Simulation summary

Formula  Space group  System  Theory  Remark  ΔEf [eV per atom]  experimental value
tetragonal ordered SrZn2Sn1.5Ge0.5  P-4m2  -  r²SCAN  -  -0.4  -
orthorhombic WNiPd  Cmcm  -  r²SCAN  -  0.0  -
orthorhombic La5Ag2Si2  Cmce  -  r²SCAN  -  -0.5  -
cubic W6IrNi  Pm-3  -  rev-vdW-DF2  -  0.1  -
monoclinic CoInTiTe3  P21/m  -  r²SCAN+rVV10  -  -0.4  -
monoclinic lanthanum disilicate (La2Si2O7)  C2/m  -  PBEsol  -  -3.3  -
rhombohedral Pd3In2Se2  R-3m  -  r²SCAN  -  -0.5  -
hexagonal SrYNi2P2  P63/mmc  -  r²SCAN  -  -1.2  -
monoclinic Ti2BN  Cm  -  r²SCAN  -  -1.4  -
tetragonal LaScIn  P4/nmm  -  vdW-DF-cx  doubtful: it includes the strain energy of another functional's geometry  -0.3  -
trigonal AuCu4In  P3m1  -  AM05  -  0.2  -
cubic LiCaCoH6  F-43m  -  PBEsol  -  -0.5  -
orthorhombic Sc5AsO4  Immm  -  MACE-MPA-0 (machine-learned potential)  -  -2.5  -
Sc5Ga3  P63/mcm  on the r2SCAN structure  RPA  -  -0.6  formation enthalpy -475.2 kJ/mol (powder, 298 K, direct synthesis calorimetry)
monoclinic tellurium dioxide (TeO2)  C2/c  -  r²SCAN+rVV10  -  -1.1  TeO2 (P41212): formation enthalpy -77.69 kcal/mol (298 K)
monoclinic C14H12N2O2  Pc  -  r²SCAN+rVV10  -  -0.1  -
trigonal KMgRhCl6  P312  -  r²SCAN+rVV10  -  -1.7  -
GdPd  Cmcm  -  r²SCAN  -  -0.9  formation enthalpy -165.2 kJ/mol (powder, direct synthesis calorimetry)
orthorhombic Sr2NiAu3Zn4  Amm2  -  r²SCAN+rVV10  -  -0.4  -
triclinic PdPtSe2O6  P-1  -  r²SCAN+rVV10  -  -0.7  -
orthorhombic Bi3NbO7  C2221  -  r²SCAN  -  -1.8  -
tetragonal NdCoGe3  I4mm  -  r²SCAN  -  -0.5  -
hexagonal platinum ditelluride (PtTe2)  P63mc  sheet, number of layers: 1  HSE06+D3(BJ)  doubtful: it includes the strain energy of another functional's geometry  -0.2  -
orthorhombic ZrTaN3  Pnma  -  r²SCAN  -  -1.5  -